First-principles data

We ran r²SCAN on TaFe4Ir (P3m1) and found that its incompressibility is 205 GPa. We ran GGA-PBEsol on Mg2PtZn (P6_3/mmc) and found that its incompressibility is 91 GPa. We ran r²SCAN+U on Al6W3O16 (P-1) and found that its incompressibility is 212 GPa. When K4UO5 (P-1) is calculated with r²SCAN, the incompressibility is 44 GPa. When LaHfSbO6 (P-31c) is calculated with r²SCAN, the incompressibility is 139 GPa. When Zr3C2 (R-3c) is calculated with GGA-PBEsol, the incompressibility is 185 GPa. We ran r²SCAN on YPt4Ga6 (P-6m2) and found that its incompressibility is 147 GPa. We ran r²SCAN on LiSrCaGe3 (Fmmm) and found that its incompressibility is 46 GPa. We ran r²SCAN on Al3O4F (Cc) and found that its incompressibility is 204 GPa. We ran r²SCAN+rVV10 on hP12-WB2 (P63/mmc) and found that its incompressibility is 341 GPa. Experiment gives it a bulk modulus of 349 GPa (powder, ultrasonic). We ran r²SCAN on AgGa5S8 (P-42m) and found that its incompressibility is 45 GPa. We ran r²SCAN on Y2Ir9B6 (R-3m) and found that its incompressibility is 257 GPa. When Ti2Fe2CoIrAl2 (P-4m2) is calculated with r²SCAN, the incompressibility is 218 GPa. When CrRu3 (Pm-3m) is calculated with MACE-MPA-0 (machine-learned potential), the incompressibility is 266 GPa. When Ba7Bi2AsO2 (I4/mmm) is calculated with r²SCAN+rVV10, the incompressibility is 39 GPa. We ran r²SCAN on Ta4SnC2 (Cmcm) and found that its incompressibility is 229 GPa.